At the hybrid DFT (HSE06) level, Ru₂NiPtO₈ (Immm, #71) (remark: doubtful) shows a volume of 10.3 Å³/atom. At the DFT (r2SCAN) level, ScHf5Fe6 (Immm) shows an electrons per atom (filled shells, Sc 3d) of 1.9, a band centre from the Fermi level (filled shells, Sc 3d) of -1.88 eV, an electrons per atom (filled shells, Hf 5d) of 3.2, a band centre from the Fermi level (filled shells, Hf 5d) of -2.33 eV, an electrons per atom (filled shells, Fe 3d) of 7.0 and a band centre from the Fermi level (filled shells, Fe 3d) of -1.50 eV. At the DFT (r2SCAN) level, the (100) facet of Cr₂TiS₄ (C2/m, #12) (top layer Cr, then 2 S) shows a tensile surface stress averaged over directions of -0.2 N/m. At the DFT (r2SCAN) level, In₃Ga₈CmF₃₆ (P321, #150) shows a bulk modulus of 30 GPa. According to DFT (r2SCAN), Sr₂Sc₂(B₂O₅)(BO₃)₂ (P1̄, #2) has a nearest neighbours (B–O) of 1.35 Å, a nearest neighbours (Sc–O) of 2.03 Å and a nearest neighbours (Sr–O) of 2.53 Å. According to r2SCAN+rVV10, BiTeSe₄ (P2/m, #10) has a states at the Fermi level per eV per atom of its element (Bi 6s) of 0.21, a states at the Fermi level per eV per atom of its element (Bi 6p) of 0.035, a states at the Fermi level per eV per atom of its element (Te 5s) of 0.15, a states at the Fermi level per eV per atom of its element (Te 5p) of 0.045 and a states at the Fermi level per eV per atom of its element (Se 4p) of 0.62. According to r2SCAN+rVV10, ZnSb (Imm2, #44) has a nearest neighbours (Zn–Sb) of 2.61 Å. Experimentally, GdAs (Fm-3m) has a volume of 25.08 Å³/atom (diffraction). At the DFT (r2SCAN) level, GdAs (Fm3̄m, #225) shows a volume of 25.5 Å³/atom. According to DFT (r2SCAN), La₂MgSi₂ (P4/mbm, #127) has a states at the Fermi level per eV per atom of its element (La 5d) of 0.62, a states at the Fermi level per eV per atom of its element (La 4f) of 0.042 and a states at the Fermi level per eV per atom of its element (Si 3p) of 0.12. According to DFT (r2SCAN), Mg₂(AsO₄)F (Cc, #9) (remark: signs depend on the cell's orientation) has a piezoelectric strain coefficient (d31) of -2.2 pC/N, a piezoelectric strain coefficient (d32) of -0.2 pC/N, a piezoelectric strain coefficient (d33) of 0.9 pC/N and a piezoelectric strain coefficient (d35) of 2.2 pC/N. According to DFT (r2SCAN), Rh₅SnAs (P4/mmm, #123) has a reflectance (450 nm) of 61 %, a reflectance (550 nm) of 63 %, a reflectance (633 nm) of 59 % and a reflectance (650 nm) of 59 %. According to Boltzmann equation in PET-MAD, on a structure that the potential relaxed and DFT didn't, with Ac's mass set to 144, LaAl₂AcO₆ (Fm3̄m, #225) (temperature: 300, grain: 20, mass of: Ac, mass: 144.0) has a mean lattice thermal conductivity at 300 K by the Boltzmann equation in a learned potential, with one element's mass changed of 10.43 W/(m K), a lattice thermal conductivity in its best direction at 300 K by the Boltzmann equation in a learned potential, with one element's mass changed of 10.43 W/(m K), a lattice thermal conductivity in its worst direction at 300 K by the Boltzmann equation in a learned potential, with one element's mass changed of 10.43 W/(m K), a ratio of the best direction's lattice thermal conductivity to the worst's at 300 K by the Boltzmann equation in a learned potential, with one element's mass changed of 1.00, a mean lattice thermal conductivity with one isotope of each element at 300 K by the Boltzmann equation in a learned potential, with one element's mass changed of 10.73 W/(m K) and a mean width of the phonons, as a share of their frequency, at 300 K by the Boltzmann equation in a learned potential, with one element's mass changed of 1.90 %. According to r2SCAN with spin–orbit coupling, Zn₂GeSiAs₄ (I4̄, #82) (remark: The undoped crystal's own electrons and holes change the coefficient by 10 μV/K or more up to 10¹⁸ per cm³ at 900 K, and the second set's often at heavier doping and lower temperature too. Those values hang on the gap, and on giving electrons and holes the same relaxation time. r2SCAN usually makes a gap too narrow. HSE06 gives these bands a gap of 1.34 eV) has a undoped carriers of each sign (600 K) of 2.8e+15 per cm³ and a undoped carriers of each sign (900 K) of 1.4e+17 per cm³. At the DFT (r2SCAN) level, LaZn4 (Cmcm) shows a London penetration depth without defects in r2SCAN, with any correction for spin-orbit coupling of 63 nm, a coherence length without defects in r2SCAN, with any correction for spin-orbit coupling of 428 nm, a product of λ and the phonons' mean square energy of 87 meV² and a logarithmic mean energy of the phonons that couple in r2SCAN, with any correction for spin-orbit coupling of 10.3 meV. According to r2SCAN with HSE06 band edges, fluorine on the oxygen site in InSiO₃ (P3̄1m, #162) has a zero phonon line (hole capture at charge 0) of 3.25 eV, a relaxation energy (hole capture at charge 0) of 1.25 eV, a mean phonon energy (hole capture at charge 0) of 40 meV, a classical barrier to nonradiative capture (hole capture at charge 0) of 0.80 eV, an emission peak if radiative (hole capture at charge 0) of 2.00 eV and an emission width at 300 K (hole capture at charge 0) of 0.65 eV. According to r2SCAN with HSE06 band edges, dysprosium on the copper site in CuGePS (R3m, #160) (in the growth limit that most favours this defect) (remark: further charges may be stable) has a formation energy with Fermi level at valence band top (charge +2) of 2.54 eV, a formation energy with Fermi level at valence band top (charge +1) of 3.08 eV and a formation energy with Fermi level at valence band top (charge 0) of 3.70 eV.